columbite-type CaNb2O6: theory against experiment

Volume. Calculations give 11.96 Å³/atom with DFT-LDA, 12.56 Å³/atom with optB86b-vdW, 13.15 Å³/atom with BEEF-vdW, 12.61 Å³/atom with HSE, 12.61 Å³/atom with PBE+D3, 12.57 Å³/atom with r²SCAN, 12.49 Å³/atom with r2SCANh, 12.6 Å³/atom with PBE0, 13.01 Å³/atom with B3LYP, 12.43 Å³/atom with GGA-PBEsol, 13 Å³/atom with GGA-PBE, 12.79 Å³/atom with PET-OMATPES (a learned potential that was trained on r2SCAN), at its own relaxed structure and not DFT's, 12.23 Å³/atom with HSEsol and 12.56 Å³/atom with MS2. In the lab it is 12.41 Å³/atom (diffraction).

Heat capacity at 300 K. Calculations give 171.9 J/(K mol CaNb2O6) with r²SCAN. Experiment gives 171.8 J/(mol K) (heat capacity, 298.15 K).

Static dielectric constant. Calculations give 18.2 with HSEsol, 19.1 with PBE0, 18.7 with r2SCAN+D4, 18.5 with r2SCAN+D3, 18.3 with r2SCAN+rVV10, 23.1 with revPBE, 18.8 with DFT-LDA, 17.5 with r2SCAN0, 19.1 with r²SCAN, 23.6 with RPBE, 21.6 with GGA-PBE, 19.2 with HSE, 20.3 with GGA-PBEsol and 18.4 with r2SCANh. Experiment gives 22.8 (298 K, component 11, at 5-500 kHz) and 18.1 (powder, microwave dielectric measurement).

Density. Calculations give 4.79 g/cm³ with r2SCAN+rVV10, 4.71 g/cm³ with HSE, 4.955 g/cm³ with DFT-LDA, 4.72 g/cm³ with r²SCAN and 4.78 g/cm³ with GGA-PBEsol. In the lab it is 4.72 g/cm³, 4.76 g/cm³ (from XRD lattice parameters), 4.78 g/cm³ (orthorhombic, single crystal, X-ray density, X-ray diffraction) and 4.79 g/cm³ (fersmite, natural mineral, about 6 wt% rare-earth oxides and 2 wt% TiO2).

Highest zone-center phonon (calculated without LO-TO splitting). Calculations give 906 cm⁻¹ with r²SCAN. In the lab it is 904 cm⁻¹ (powder, FT-Raman at room temperature).

Formation energy. Calculations give -3.158 eV/atom with optB88-vdW, -3.144 eV/atom with r2SCAN+D3, -2.966 eV/atom with HSE, -2.937 eV/atom with GGA-PBEsol, -2.874 eV/atom with GGA-PBE, -2.715 eV/atom with RPBE, -3.171 eV/atom with r2SCAN+D4, -3.057 eV/atom with optB86b-vdW, -3.199 eV/atom with LAK, -3.254 eV/atom with vdW-DF2, -2.99 eV/atom with PBE0, -2.985 eV/atom with vdW-DF-cx, -3.203 eV/atom with DFT-LDA and -3.127 eV/atom with r²SCAN. Measurements give -2664 kJ/mol, or -3.068 eV/atom (formation enthalpy, powder, 298.15 K) and -2675.2 kJ/mol, or -3.0807 eV/atom (formation enthalpy, 298 K).